Within r2SCAN meta-GGA, TiSe(100) surface (space group Pnma) (top layer Se, then 2 Ti) is found to have an outer atoms move out from slab middle (Se) of -0.12 Å.

Within r2SCAN+rVV10, BiScSe (space group P4/nmm) is found to have a field gradient Vzz (Bi) of -60.7 ×10²¹ V/m², a field gradient's asymmetry (Bi) of 0.00, a quadrupole coupling size (Bi) of 620 MHz, a highest NQR line (Bi) of 103 MHz, a field gradient Vzz (Sc) of -1.05 ×10²¹ V/m² and a field gradient's asymmetry (Sc) of 0.00.

Y2RuZn16 (space group R3m) was studied in r2SCAN meta-GGA, where its interband ε2 (3 eV) equals 15 and its interband ε2 (5 eV) equals 8.3.

Within r2SCAN+rVV10, CH2N4 (space group P1) is found to have a calculated least direct gap slope with log volume of 0.96 eV and a hydrostatic bulk modulus of 14.2 GPa.

MoSi2-type AlAu2 was studied in HSE06 hybrid DFT, where its volume equals 16 Å³ per atom.

MoMnFeAl (space group F-43m) was studied in HSE06 hybrid DFT, where its formation energy equals 0.4 eV per atom.

Within r2SCAN shifted to the HSE06 gap, CaBi4O9 (space group P2/c) is found to have a refractive index at long wavelengths of 2.35, an electronic permittivity of 5.50, a refractive index at 589 nm of 2.58, a birefringence at long wavelengths of 0.102, a birefringence at 589 nm of 0.129 and an onset of direct absorption at 1 per μm of 2.46 eV.

Within r2SCAN meta-GGA, Ba2Cu2Ga (space group Immm) is found to have a plasma frequency of 3.28 eV, a rms Fermi velocity of 3.78 ×10⁵ m/s, a resistivity times mean free path of 18.5 ×10⁻¹⁶ Ω m², a lowest plasma frequency of 2.62 eV, a highest plasma frequency of 3.98 eV and a resistivity times mean free path along best axis of 13.8 ×10⁻¹⁶ Ω m².

Within r2SCAN meta-GGA, Sr2RhAu (space group P21/m) is found to have a permittivity at 633 nm (ε1) of 1.1 and a permittivity at 633 nm (ε2) of 15.

Within r2SCAN meta-GGA, Na2YPuO4 (space group P2/m) is found to have a net magnetic moment of 0.0 μB per atom.

Within r2SCAN meta-GGA, FePd3(112) surface (space group I4/mmm) (top layer FePd3, then FePd3) is found to have a surface energy of 1.6 J/m².

Within PET-OMat-S (machine-learned potential), CsNa2InCl6 (space group R3) is found to have a formation energy of -1.7 eV per atom.

ZnCdS2 (space group P-4m2) was studied in r2SCAN meta-GGA, where its highest zone-centre vibration of the computed cell equals 308.3 cm⁻¹ and its energy of mixing from ZnS and CdS in the F-43m structure equals 18.23 meV/atom.

Within derived from DFT (r2SCAN), Na2Se2O7 (space group P-1) is found to have a band gap of the r2SCAN run from which G0W0 starts of 3.99 eV.

NiAs-type BeSe was studied in DFT (PBEsol) (remark: without LO-TO splitting), where its highest zone-center phonon frequency equals 514 cm⁻¹. When BeSe (F-43m) is measured, the highest zone-centre phonon is 501 cm⁻¹ (film, Raman scattering).

MgCoTeO6 (space group P312) was studied in r2SCAN+U, where its quadrupole coupling size (O) equals 7.66 MHz and its highest NQR line (O) equals 2.21 MHz.